compound, space group, system, functional, remark, result, lab value
Bi2CoGaO6, Cm, -, r2SCAN+U, -, elastic constant (C44) 13.1 GPa; elastic constant (C55) 43.6 GPa; elastic constant (C66) 99.8 GPa; elastic constant (C15) -31.9 GPa; elastic constant (C25) -13.2 GPa; elastic constant (C35) -18.4 GPa, -
BiCuO₃, No. 62, -, r2SCAN+SOC, "The undoped crystal's own electrons and holes change the coefficient by 10 μV/K or more up to 10¹⁸ per cm³ at 600 K and up to 10²⁰ at 900 K, and the second set's often at heavier doping and lower temperature too. Those values, of which some even have their sign reversed, hang on the gap, and on giving electrons and holes the same relaxation time. r2SCAN usually makes a gap too narrow", "undoped Seebeck coefficient (a, 600 K) -510 μV/K; undoped Seebeck coefficient (a, 900 K) -358 μV/K; undoped Seebeck coefficient (b, 600 K) -47 μV/K; undoped Seebeck coefficient (c, 600 K) 154 μV/K; undoped Seebeck coefficient (c, 900 K) 125 μV/K", -
Sc3NiRh2Sn3, P-62m, -, r²SCAN, -, shear modulus 59.2 GPa; Young's modulus 154 GPa; Poisson ratio 0.30; density 7.68 g/cm³; hydrostatic bulk modulus 123 GPa; universal anisotropy index 0.41, -
Cd₂P₃SbSn₂, No. 5, -, r²SCAN, -, mean electron mass 0.04 electron masses, -
"orthorhombic Te₂SO₇(010) covered by orthorhombic CrB(010), coincidence cell 2", -, -, r2SCAN+rVV10, -, shortest distance across 1.93 Å; interface dipole -4.10 eV, -
C₁₆H₂₀N₂, No. 14, -, r2SCAN+rVV10 shifted to the HSE06 gap, -, refractive index at 589 nm (along b) 1.74; refractive index at 589 nm (at 30° from a) 1.82; refractive index at 589 nm (at 28° from c) 1.95, -
AlCrO₆V₂, No. 146, -, r2SCAN+U, -, site moments (Cr) -2.35 μB, -
CaN₂O₂Sc₃, No. 65, -, r²SCAN, -, width of the clear window above the lowest plasmon 1.19 eV; width of the hyperbolic range of photon energy 0.00 eV; chroma C* 37; lightness L* 24; redness a* 25; yellowness b* -27, -
In₂Ir₂La₅, No. 64, -, r²SCAN, -, field gradient Vzz (In) 14.7 ×10²¹ V/m²; field gradient's asymmetry (In) 0.47; quadrupole coupling size (In) 275 MHz; highest NQR line (In) 45.0 MHz, -
AsBr₄Fr₂I, No. 107, -, PET-MAD-S 1.6 (machine-learned potential), -, lowest optical phonon at the zone centre (negative if imaginary) 25.05 cm⁻¹, -
Mg2GaAsN4, I-4, -, HSE06, -, computed band gap 4.0 eV, -
Al₃Cu₂Fe, No. 65, -, r²SCAN, -, field gradient Vzz (Fe) 1.75 ×10²¹ V/m²; field gradient's asymmetry (Fe) 0.18, -
Nb6CoAl2, P-62m, -, r²SCAN, -, shear modulus 76.9 GPa; Young's modulus 202 GPa; Poisson ratio 0.31; density 7.33 g/cm³; hydrostatic bulk modulus 177 GPa; universal anisotropy index 0.16, -
chalcopyrite AlCuS₂, No. 122, -1.5% biaxial strain in the (110) plane, HISS, without LO-TO splitting, top optical phonon 465 cm⁻¹, "unstrained AlCuS2 (I-42d): highest zone-centre phonon 446 cm⁻¹ (single crystal, 300 K, Raman scattering)"
MnO₅Ti₂, No. 15, at 600 K, r2SCAN+U, -, frequency below which heat is carried (50%) 80 cm-1; frequency below which heat is carried (90%) 306 cm-1, -
BeCl2, Ibam, on the lattice of BeBr2, rev-vdW-DF2, -, computed band gap 6.0 eV, -
LaCo4B4, P42/n, -, r²SCAN, -, density 7.33 g/cm³; cohesive energy 5.65 eV/atom, -
Ca₄NiO₆, No. 167, "(011̄2) facet, terminated by a half-occupied layer of Ca over O", r2SCAN+U, -, empty surface states below conduction bottom 0.26 eV; tensile surface stress averaged over directions 1.5 N/m, -
CaSb₂Zn₂, No. 164, calcium-site holmium (Ho(Ca)), r2SCAN+rVV10 with HSE06 band edges, further charges may be stable; 4f levels left out, transition level above valence band (+1/0) 0.50 eV; transition level below conduction band (+1/0) 0.01 eV, -
In₃Sc₁₂Ti, No. 123, -, r²SCAN, "metallic, and in good metals electrons carry most of the heat", bulk over shear modulus 1.62; longitudinal sound speed 5.31 km/s; transverse sound speed 3.09 km/s; mean sound speed 3.43 km/s; Debye temperature 358 K; minimum lattice thermal conductivity 0.79 W/(m K), -
Al₂Ir₂Mn₂TaV, No. 115, -, r²SCAN, -, field gradient's asymmetry (Ta) 0.00; field gradient Vzz (V) 0.08 ×10²¹ V/m²; field gradient's asymmetry (V) 0.00, -
CuLiTi₄, No. 65, on the lattice of Zr4LiCu, HSE06, -, lowest optical phonon at the zone centre (negative if imaginary) 41.87 cm⁻¹, -
SrCuSbOSe2, P21/m, "V on Cu's site, in the growth that favours it most", r2SCAN with HSE06 band edges, further charges may be stable, formation energy with Fermi level in mid gap 3.35 eV, -
Sc2O2S, P63/mmc, holes, HSE06+SOC, -, highest power factor over relaxation time (300 K) 13 ×10¹⁰ W/(m K² s); highest power factor over relaxation time (600 K) 33 ×10¹⁰ W/(m K² s); highest power factor over relaxation time (900 K) 50 ×10¹⁰ W/(m K² s), -